Simulation summary

Calculations on LiTeO2Br [P21/m] with hybrid DFT (HSE06) yield a theoretical band-gap energy of 3.5 eV. In the lab, BaTi(PO4)2 (phase not stated) shows a band gap of 3.8 eV (298 K). With hybrid DFT (HSE06), we obtain for BaTi(PO4)2 [C2/m] a theoretical band-gap energy of 4.5 eV. With DFT (r2SCAN), we obtain for Na4(O2)(OH)2 [Cm] a mean atomic volume of 11 Å³/atom. Calculations on Ir4Re2BaP2 [P4/mmm] with DFT (r2SCAN) yield a ρ_calc of 14.29 g cm⁻³, an atomisation energy per atom of 6.45 eV/atom and a density of states at the Fermi energy of 0.309 per eV per atom. With LDA (VWN), we obtain for Ru2TaTi [P4/mmm] a DOS near E_F (about ±0.2 eV) of 0.832 states/eV per atom and a mean Fermi speed of 2.931 10⁵ m/s. Calculations on ordered Hf0.5Zr0.5N [P4/mmm] (+2% [100] uniaxial strain) with rev-vdW-DF2 (remark: without LO-TO splitting) yield a maximum zone-center phonon frequency (no LO-TO splitting) of 523 cm⁻¹. With DFT-PBEsol, we obtain for Cu2La [P6/mmm] (+0.8% [0001] uniaxial strain) a DOS near E_F (about ±0.2 eV) of 0.601 states/eV per atom, a mean Fermi speed of 5.474 10⁵ m/s, a direction-averaged ω_p of 5.228 eV, an unscreened plasma energy in the basal plane of 5.614 eV, a c-axis Drude plasma frequency of 4.354 eV and an orientation-averaged ρλ product of 11.04 10⁻¹⁶ Ω m². Calculations on beta-AuTi3 with DFT (r2SCAN) (remark: the magnetic order is undecided) yield a highest magnetic moment on any atom of 0.28 μ_B, a net magnetization of 0.00 T, an absolute spin polarisation at the Fermi level of 0.0 % and an energetic preference for ferromagnetism over the lowest-lying alternative ordering of -4 meV per magnetic atom. With r2SCAN+rVV10 with independent particles and HSE06's gap, at long wavelengths, we obtain for SnI3Cl3 [P-1] a long-wavelength birefringence in the independent-particle approximation of 0.408 and an index of refraction n(λ → ∞) at the independent-particle level of 2.21. Calculations on AgY [R-3m] with PET-OMAD-S (machine-learned potential) yield a Voigt-Reuss-Hill Poisson ratio ν_VRH of 0.320, a longitudinal sound speed in the polycrystalline material of 3.834 km s⁻¹, a polycrystalline transverse sound velocity of 1.971 km s⁻¹ and an elastic-constant Debye temperature T_D of 231.2 K. Calculations on Co5Ga3 [Pbam] (double counting: fixed, kelvin: 600) with PBEsol+DMFT at 600 K with a fixed double counting, paramagnetic yield a band gap of the paramagnetic state from DMFT of 0.0 eV, a DMFT mass enhancement of 2.1, a DMFT Sommerfeld coefficient C_el/T per formula unit of 82.1 mJ/(mol K²), a maximum single-axis long-lived local moment of the paramagnetic phase from DMFT of 0.8 μ_B and a largest single-axis instantaneous local moment from dynamical mean-field theory of 1.60 μ_B. Calculations on AgYO2 [R-3m] (temperature: 300, grain: 20, mass of: Ag, mass: 63.5) with Boltzmann equation in r2SCAN, with Ag's mass set to 63.5 yield a directionally averaged κ_L at room temperature from the r2SCAN phonon BTE with one element's mass altered of 15.60 W/m·K, a largest principal value of the r2SCAN BTE lattice thermal conductivity tensor at room temperature with the mass of one element artificially altered of 18.43 W/m·K, a lattice thermal conductivity along the least conductive direction at room temperature (BTE, r2SCAN, one element's atomic mass modified) of 14.19 W/m·K, a lattice thermal conductivity anisotropy κ_max/κ_min at room temperature with one element's mass changed (BTE, r2SCAN) of 1.30, a κ_lat (avg., isotopically pure, 300 K, r2SCAN-BTE, mass of one element modified) of 15.67 W/m·K and a mean fractional linewidth ⟨Γ/ω⟩ at room temperature from the phonon BTE (r2SCAN, one element assigned a different mass) of 2.2 %. Experiment gives RuAl (Pm-3m) a Poisson's ratio of 0.28 (polycrystal, experimental column of Table 8). With DFT (LDA), we obtain for B2 ruthenium monoaluminide [Pm-3m] a C44 of 140.5 GPa, a Voigt-Reuss-Hill Poisson ratio ν_VRH of 0.281, a longitudinal sound speed in the polycrystalline material of 6.933 km s⁻¹, a polycrystalline transverse sound velocity of 3.825 km s⁻¹ and an elastic-constant Debye temperature T_D of 540.0 K. With hybrid DFT (HSE06), we obtain for TiRb2NF3 [Imm2] a theoretical band-gap energy of 3.8 eV. Calculations on Ga2CuZr [P4/mmm] with DFT-PBEsol yield a ρ_calc of 7.79 g cm⁻³ and a density of states at the Fermi energy of 0.34 per eV per atom. Calculations on NbMo3 [P4/mmm] with DFT (r2SCAN) yield an orientation-averaged ρλ product of 7.781 10⁻¹⁶ Ω m², a ρλ figure of merit for basal-plane transport of 7.749 10⁻¹⁶ Ω m², a c-axis resistivity–mean free path product of 7.846 10⁻¹⁶ Ω m², a Voigt-Reuss-Hill Poisson ratio ν_VRH of 0.310, a longitudinal sound speed in the polycrystalline material of 6.330 km s⁻¹ and a polycrystalline transverse sound velocity of 3.324 km s⁻¹. With PET-MAD-S 1.6+D3(BJ) (machine-learned potential), we obtain for a sheet of SnGeS2Se2 [Pm] (1 layer) an energy of cleavage of 0.3 J m⁻². Calculations on SnGaZnP3 [C2221] with hybrid DFT (HSE06) yield a theoretical band-gap energy of 1.9 eV. Calculations on AlEuTeO6 [P312] with the free ion's multiplets yield an effective paramagnetic moment μ_eff of the isolated f-electron ion at room temperature of 3.1 μ_B. With DFT-PBEsol, we obtain for Heusler Pd2LiGe (-1% [001] uniaxial strain) a lowest Γ-point phonon frequency excluding acoustic modes (imaginary reported as negative) of 126.3 cm⁻¹. Calculations on Zr2Ta2B15 [P-6m2] with DFT (r2SCAN) yield a ρ_calc of 7.10 g cm⁻³, an energy above the lowest-energy combination of other phases of 141 meV per atom, an atomisation energy per atom of 6.75 eV/atom and a density of states at the Fermi energy of 0.16 per eV per atom. Experimentally, unstrained Mg2Si (Fm-3m) has a highest zone-centre phonon of 267 cm⁻¹ (at 300 K). Calculations on Mg2Si [Fm-3m] (-2.25% biaxial strain in the (001) plane, other dimensions held) with DFT (r2SCAN) (remark: without LO-TO splitting) yield a maximum zone-center phonon frequency (no LO-TO splitting) of 311 cm⁻¹. With DFT (r2SCAN), we obtain for HgBa2H6 [Fm-3m] a mean atomic volume of 15 Å³/atom. With DFT-PBEsol, we obtain for ordered Hf0.5Zr0.5 [P-6m2] a lowest Γ-point phonon frequency excluding acoustic modes (imaginary reported as negative) of 78.18 cm⁻¹.